Calculated properties

Task: estimate the r2SCAN, harmonic result for rubidium lanthanum oxide (RbLa$_3$O$_5$) (R3m).
Answer: upper-to-lower edge frequency ratio of the lowest phonon band gap (r2SCAN, 1 if no gap) 1.05, zero-point energy (ZPE) calculated with r2SCAN 42.2 meV/atom and harmonic vibrational entropy at 298 K from r2SCAN 266.4 J/(mol K)

Measurements on NiSi (Pnma) find a standard entropy of 44.4 J/(mol K) (298 K).
Task: estimate the r2SCAN, harmonic result for MnP-type NiSi (Pnma).
Answer: upper-to-lower edge frequency ratio of the lowest phonon band gap (r2SCAN, 1 if no gap) 1, zero-point energy (ZPE) calculated with r2SCAN 49.0 meV/atom and harmonic vibrational entropy at 298 K from r2SCAN 45.0 J/(mol K)

Task: estimate the r2SCAN, harmonic result for BaAgO2 (P4/mmm).
Answer: upper-to-lower edge frequency ratio of the lowest phonon band gap (r2SCAN, 1 if no gap) 1, zero-point energy (ZPE) calculated with r2SCAN 37.9 meV/atom and harmonic vibrational entropy at 298 K from r2SCAN 123.2 J/(mol K)

Task: estimate the r2SCAN+rVV10, harmonic result for TiTeS (P-3m1).
Answer: upper-to-lower edge frequency ratio of the lowest phonon band gap (r2SCAN, 1 if no gap) 1, zero-point energy (ZPE) calculated with r2SCAN 32.8 meV/atom, harmonic vibrational entropy at 298 K from r2SCAN 98.4 J/(mol K) and C$_V$(298 K) from r2SCAN harmonic phonons 69.9 J/(mol K)

Task: estimate the r2SCAN, harmonic result for antiperovskite Ca$_3$GeN.
Answer: upper-to-lower edge frequency ratio of the lowest phonon band gap (r2SCAN, 1 if no gap) 1, zero-point energy (ZPE) calculated with r2SCAN 36.7 meV/atom, harmonic vibrational entropy at 298 K from r2SCAN 157.0 J/(mol K) and C$_V$(298 K) from r2SCAN harmonic phonons 113.5 J/(mol K)

Q: What does r2SCAN, harmonic give for Ac$_8$(AsO$_3$)$_7$(AsO$_4$) (P1)?
A: The upper-to-lower edge frequency ratio of the lowest phonon band gap (r2SCAN, 1 if no gap) is 1.07, the zero-point energy (ZPE) calculated with r2SCAN is 58.4 meV/atom and the harmonic vibrational entropy at 298 K from r2SCAN is 1017 J/(mol K).

Task: estimate the r2SCAN, harmonic result for BeSiO$_3$ (Aem2).
Answer: upper-to-lower edge frequency ratio of the lowest phonon band gap (r2SCAN, 1 if no gap) 1, zero-point energy (ZPE) calculated with r2SCAN 108.0 meV/atom and harmonic vibrational entropy at 298 K from r2SCAN 55.0 J/(mol K)

Measurements on CaF2 (Fm-3m) find a standard entropy of 68.87 J/(mol K).
Task: estimate the r2SCAN, harmonic result for PbCl2-type CaF$_2$.
Answer: upper-to-lower edge frequency ratio of the lowest phonon band gap (r2SCAN, 1 if no gap) 1, zero-point energy (ZPE) calculated with r2SCAN 47.6 meV/atom and harmonic vibrational entropy at 298 K from r2SCAN 70.8 J/(mol K)

Task: estimate the r2SCAN, harmonic result for Li$_2$MgGeO$_4$ (C2/m).
Answer: upper-to-lower edge frequency ratio of the lowest phonon band gap (r2SCAN, 1 if no gap) 1, zero-point energy (ZPE) calculated with r2SCAN 76.8 meV/atom and harmonic vibrational entropy at 298 K from r2SCAN 112.0 J/(mol K)

Task: estimate the r2SCAN+rVV10, harmonic result for strontium arsenide (SrAs$_3$) (C2/m).
Answer: upper-to-lower edge frequency ratio of the lowest phonon band gap (r2SCAN, 1 if no gap) 1.19, zero-point energy (ZPE) calculated with r2SCAN 26.6 meV/atom and harmonic vibrational entropy at 298 K from r2SCAN 151.2 J/(mol K)

Task: estimate the r2SCAN, harmonic result for RbBF$_4$ (I-4).
Answer: upper-to-lower edge frequency ratio of the lowest phonon band gap (r2SCAN, 1 if no gap) 2.17, zero-point energy (ZPE) calculated with r2SCAN 72.8 meV/atom, harmonic vibrational entropy at 298 K from r2SCAN 165.0 J/(mol K) and C$_V$(298 K) from r2SCAN harmonic phonons 108.6 J/(mol K)

Experiment gives Na3AlF6 (P21/c) a standard entropy of 238.5 J/(mol K) (298.15 K, evaluated compilation).
Q: What does r2SCAN, harmonic give for Na3AlF6 (P21/c)?
A: The upper-to-lower edge frequency ratio of the lowest phonon band gap (r2SCAN, 1 if no gap) is 1.19, the zero-point energy (ZPE) calculated with r2SCAN is 54.2 meV/atom and the harmonic vibrational entropy at 298 K from r2SCAN is 226 J/(mol K).

Q: What does r2SCAN+rVV10, harmonic give for Sc$_2$GeF$_8$ (Imm2)?
A: The upper-to-lower edge frequency ratio of the lowest phonon band gap (r2SCAN, 1 if no gap) is 1, the zero-point energy (ZPE) calculated with r2SCAN is 49.7 meV/atom and the harmonic vibrational entropy at 298 K from r2SCAN is 292 J/(mol K).

Q: What does r2SCAN+rVV10, harmonic give for KScTe2 (R3m) (element: K)?
A: The upper-to-lower edge frequency ratio of the lowest phonon band gap (r2SCAN, 1 if no gap) is 1, the zero-point energy (ZPE) calculated with r2SCAN is 22.5 meV/atom, the harmonic vibrational entropy at 298 K from r2SCAN is 164.4 J/(mol K), the C$_V$(298 K) from r2SCAN harmonic phonons is 96.4 J/(mol K), the K phonon band center from r2SCAN is 115 cm-1 and the 1D u$_{rms}$(K) at 298 K (r2SCAN+rVV10) is 0.137 Å.

Task: estimate the r2SCAN, harmonic result for half-Heusler TaRuSb (element: Sb).
Answer: upper-to-lower edge frequency ratio of the lowest phonon band gap (r2SCAN, 1 if no gap) 1, zero-point energy (ZPE) calculated with r2SCAN 31.6 meV/atom, harmonic vibrational entropy at 298 K from r2SCAN 96.9 J/(mol K), C$_V$(298 K) from r2SCAN harmonic phonons 70.5 J/(mol K), Sb phonon band center from r2SCAN 165 cm-1 and 1D u$_{rms}$(Sb) at 298 K (r2SCAN) 0.061 Å

Task: estimate the r2SCAN, harmonic result for lithium calcium magnesium fluoride (Li$_8$Ca$_3$MgF$_{16}$) (I4/mmm).
Answer: upper-to-lower edge frequency ratio of the lowest phonon band gap (r2SCAN, 1 if no gap) 1, zero-point energy (ZPE) calculated with r2SCAN 57.2 meV/atom and harmonic vibrational entropy at 298 K from r2SCAN 563 J/(mol K)